PBEsol run on LN-type zinc metatitanate, Sc replacing Zn, 1 in every 8 substituted finished: substitutional energy = -4.1 eV
an optimally tuned hybrid with spin-orbit coupling run on triclinic AlGa₇O₁₂ (P-1, triclinic) finished: calculated band gap = 5.3 eV
r2SCAN run on tetragonal IrScSi₃ (I4mm, tetragonal) finished: enthalpy of formation = -0.7 eV per atom
r2SCAN run on tetragonal ZnAu₂Pd₉ (P4/mmm, tetragonal) finished: C11 = 206 GPa, C12 = 163 GPa, C13 = 158 GPa, C33 = 209 GPa, C44 = 64.9 GPa, C66 = 67.6 GPa
r2SCAN run on α-silicon nitride, (11-20) slab, terminated by half a layer of N over Si, from the bulk band edges finished: surface electron affinity (EA) = 2.9 eV [measured: Si3N4 (amorphous): surface electron affinity = 2.1 eV]
r2SCAN run on orthorhombic WNa₂O₂F₄ (Pbcn, orthorhombic) finished: C11 = 55.5 GPa, C12 = 33.3 GPa, C13 = 31.1 GPa, C22 = 62.1 GPa, C23 = 29.3 GPa, C33 = 61.9 GPa
MACE-MPA-0 (machine-learned potential) run on tetragonal YCaSeS (P4mm, tetragonal), superlattice with 2/2 periodicity finished: enthalpy of formation = -2.0 eV per atom
HSE06 run on monoclinic SnAlCaGe₂ (Cm, monoclinic) (remark: doubtful: the cell and its end members may not have kept one structure) finished: energy relative to the composition-weighted average of CaAl₂Ge₂ and CaSn₂Ge₂ in their P-3m1 forms = 72.43 meV per atom
r2SCAN run on AmHP4O12 (P-1) finished: spin splitting between the valence band edges = 2.46 eV, opposite-spin CBM relative to the overall CBM = 2.53 eV
r2SCAN run on tetragonal InTiZr₂C (P4/mmm, tetragonal) finished: G = 81.0 GPa, modulus of elasticity in tension = 204 GPa, transverse contraction ratio = 0.26, crystallographic density Dx = 6.64 g cm⁻³, bulk modulus B = 140 GPa, universal anisotropy index A^U = 0.28
HSE06 run on triclinic NiCu₃O₅ (P-1, triclinic) finished: maximum magnetic moment on an individual atom = 0.93 Bohr magnetons, saturation magnetisation μ_0M_s = 0.00 T, energetic preference for ferromagnetism over the lowest-lying alternative ordering = -28 meV per magnetic atom
r2SCAN+SOC run on orthorhombic Ga₂Ca₅Sb₆ (Pbam, orthorhombic) (remark: The undoped crystal's own electrons and holes change the coefficient by 10 μV/K or more up to 10¹⁹ per cm³ at 300 K, up to 10²⁰ at 600 K and up to 10²⁰ at 900 K, and the second set's often at heavier doping and lower temperature too. Those values, of which some even have their sign reversed, hang on the gap, and on giving electrons and holes the same relaxation time. r2SCAN usually makes a gap too narrow. HSE06 gives these bands a gap of 0.30 eV) finished: intrinsic thermopower at 300 K = -43 μV/K, intrinsic thermopower at 600 K = -24 μV/K, intrinsic thermopower at 900 K = -12 μV/K
r2SCAN+SOC run on PtF4 (Fdd2), holes (remark: The undoped crystal's own electrons and holes change the coefficient by 10 μV/K or more up to 10¹⁸ per cm³ at 900 K, and the second set's often at heavier doping and lower temperature too. Those values hang on the gap, and on giving electrons and holes the same relaxation time. r2SCAN usually makes a gap too narrow. HSE06 gives these bands a gap of 3.33 eV; The holes are so heavy that they may hop rather than move in bands, which the calculation assumes) finished: Seebeck coefficient S at T = 600 K and doping concentration 1e+18 cm⁻³ = 845 μV/K, Seebeck coefficient S at T = 600 K and doping concentration 1e+19 cm⁻³ = 647 μV/K, Seebeck coefficient S at T = 600 K and doping concentration 1e+20 cm⁻³ = 448 μV/K, Seebeck coefficient S at T = 600 K and doping concentration 1e+21 cm⁻³ = 249 μV/K
optB88-vdW run on tetragonal Co₂La₂O₃S₂ (I4/mmm, tetragonal) (remark: not the ground state) finished: DOS within ~0.2 eV of EF = 0.569 states/eV per atom, spin polarization P close to the Fermi level = -28.75 %, largest local magnetic moment (spin contribution) = 2.195 Bohr magnetons
PET-OMat-S (machine-learned potential) run on Mg3Cu3S4Te2 (P3m1), at 1 GPa finished: wavenumber of the lowest-lying optical phonon at the Brillouin zone centre (negative if imaginary) = 16.33 cm^-1
r2SCAN run on monoclinic Ni₄Pt₂Pd₂SiGe₃ (Pm, monoclinic) finished: DOS within ~0.4 eV of EF = 0.218 states/eV per atom, energy relative to the composition-weighted average of PdPtNi₂Ge₂ and PdPtNi₂Si₂ in their P21/m forms = -2.512 meV per atom
revPBE run on orthorhombic InYBa₂Te₅ (Cmc2₁, orthorhombic) finished: cell parameter a = 4.615 Å, lattice parameter b = 20.913 Å, c = 14.479 Å [measured: a = 4.514, b = 20.087, c = 14.093 Å (153 K, X-ray diffraction, on the paper's own axes)]
r2SCAN+rVV10 run on monoclinic Sb₂Se (C2/m, monoclinic) finished: per-atom electron population of the occupied Sb(5s) states = 1.8, occupied Sb 5s band center relative to the Fermi level = -9.23 eV, per-atom electron population of the occupied Sb(5p) states = 3.0, occupied Sb 5p band center relative to the Fermi level = -3.67 eV, per-atom electron population of the occupied Se(4p) states = 4.4, occupied Se 4p band center relative to the Fermi level = -3.25 eV
r2SCAN run on orthorhombic PaNiRbS₃ (Cmcm, orthorhombic) finished: electron effective mass along the a axis = 4.5 m₀
r2SCAN+U and HSE06 run on rhombohedral TlFe₃S₂O₁₄H₆ (R-3m, rhombohedral) finished: high-frequency dielectric constant = 3.31, ionic contribution to the dielectric constant = 6.66, optical refractive index = 1.82, birefringence magnitude = 0.048, sub-gap reflectivity R = 0.085, electronic polarizability = 28.7 Å³ per formula unit
r2SCAN and r2SCAN+rVV10 run on orthorhombic Cs₂Te₃ (Cmc2₁, orthorhombic) (remark: signs depend on the cell's orientation) finished: r33 Pockels coefficient = 48.9 pm/V, r51 Pockels coefficient = 41.6 pm/V, r13 Pockels coefficient = 36.2 pm/V, r42 Pockels coefficient = 2.46 pm/V, r23 Pockels coefficient = 1.58 pm/V
r2SCAN run on cubic Cd₂PdLi (Fm-3m, cubic) finished: lightness (L*) = 92, redness (a*) = -2, b* coordinate in CIELAB colour space = 34, CIELAB chroma C* = 34
r2SCAN run on SrPd2Ga2 (P4/nmm) (remark: metallic, and in good metals electrons carry most of the heat) finished: Pugh's ratio B/G = 4.22, compressional wave velocity = 3.96 km s⁻¹, transverse sound velocity = 1.68 km s⁻¹, Debye-averaged speed of sound = 1.90 km s⁻¹, Debye temperature = 209 K, κ_min = 0.55 W/m·K
r2SCAN run on hexagonal Ta₃CeSe₆ (P6₃22, hexagonal) (remark: the magnetic order is undecided) finished: magnetic moment per atom = 0.0 Bohr magnetons per atom
r2SCAN run on tetragonal Pd₄CaGe₂ (P4₂/mnm, tetragonal) finished: enthalpy of formation = -0.7 eV per atom
r2SCAN run on monoclinic AgLa₃O₅ (P2₁/m, monoclinic) finished: atomic volume = 17 Å³ per atom
r2SCAN+SOC run on monoclinic antimony sulfide (P2₁/c, monoclinic), n-type carriers finished: Seebeck coefficient S at T = 300 K and doping concentration 1e+18 cm⁻³ = -505 μV/K, Seebeck coefficient S at T = 300 K and doping concentration 1e+19 cm⁻³ = -311 μV/K, Seebeck coefficient S at T = 300 K and doping concentration 1e+20 cm⁻³ = -146 μV/K, Seebeck coefficient S at T = 300 K and doping concentration 1e+21 cm⁻³ = -57 μV/K
HSE06 run on Sr7Ag8Cd(AsO4)8 (Cm) finished: crystallographic density Dx = 5.30 g cm⁻³, energy relative to the most stable decomposition products = 12 meV per atom
r2SCAN+rVV10 run on hexagonal CmHAt₂ (P6₃/mmc, hexagonal) finished: energy separation to the next valence band of the same spin = 0.07 eV
r2SCAN+rVV10 run on Bi₂Pb₂S₅, 2D form, 2L, θ = 180°, S atop S finished: electron affinity (EA) = 5.2 eV
HSE06 run on trigonal CrMn₂O₆ (P-31m, trigonal) finished: calculated minimum direct energy gap = 0.86 eV
PBEsol+DMFT run on Heusler AlCo₂Ta, biaxially strained by +1% in the (001) plane, cell otherwise fixed finished: long-time d-shell moment in the paramagnet (maximum over sites) = 0.514 Bohr magnetons, highest instantaneous on-site magnetic moment of the d electrons = 1.464 Bohr magnetons, m*/m_band = 1.931